Simulation summary

r²SCAN gives KY2Ti2O5S2 [#123] a volume of 17.0 Å³/atom. Experimentally, KY2Ti2O5S2 (P4/mmm) has a volume of 17.11 Å³/atom (diffraction).

PET-OMAD-S (machine-learned potential) gives C [Fd-3m] (+1.6% uniaxial strain along [001]) a lowest optical phonon at the zone centre (negative if imaginary) of 1258 cm⁻¹, a mean lattice thermal conductivity at 300 K of 1926 W/(m K), a lattice thermal conductivity across the c axis at 300 K of 1905 W/(m K), a lattice thermal conductivity along the c axis at 300 K of 1968 W/(m K) and a mean lattice thermal conductivity at 300 K with a single isotope of each element of 2594 W/(m K). Experiment gives unstrained C (Fd-3m) a thermal conductivity of 2200 W/(m K) (300 K). Experiment gives unstrained C (diamond, Fd-3m) a thermal conductivity of 2000 W/(m K) (type I).

HSE predicts that RbTaOCl4 [P4] has a computed least direct gap of 4.45 eV and a computed band gap with spin-orbit coupling of 4.19 eV.

HSE gives tetralithium orthosilicate [#63] a net moment of 0.00 μB/atom.